Computed values

At the DFT-PBE level, cubic Hf3ZrN4 in Pm-3m shows a mean density of states in a window of roughly ±0.2 eV centred on E_F of 0.318 states/eV per atom.
At the r2SCAN+rVV10 level, YCCl in C2/m shows a photon-energy span of the optically clear window above the lowest-lying plasmon mode of 0.66 eV, a hyperbolic window width ΔE of 0.93 eV, a metric chroma (C*) of 5, a perceptual lightness L* of 53, an a* of -3 and a colour coordinate b* of -4.
At the r2SCAN+D4 level, monoclinic silver bismuth tetraiodide (AgBiI4) in P2/m shows a density ρ of 5.90 g/cm^3 and an energy relative to the most stable decomposition products of 21 meV/atom.
According to r2SCAN+rVV10, orthorhombic In2Na4H in Cmmm has a volume per atom of 23.4 Å3/atom.
In experiments on unstrained PbTiO3 (P4mm), the volume is 12.62 Å³/atom (298 K, diffraction). At the DFT-r2SCAN level, tetragonal PbTiO3 in P4mm (+2% biaxial strain in the (001) plane) shows a volume per atom of 12.7 Å3/atom.
At the r2SCAN+U+rVV10 level, monoclinic MoTl3Cl5 in Pc shows a computed min. direct gap of 3.18 eV.
At the r2SCAN+U+rVV10 level, ZnMnCl4 in I-4 (remark: the magnetic order is undecided) shows a magnetic moment per atom of 0.00 μ_B/atom.
At the DFT (LDA) level, trigonal Ge2SbScTe5 in P3m1 shows a computed bandgap of 0.42 eV.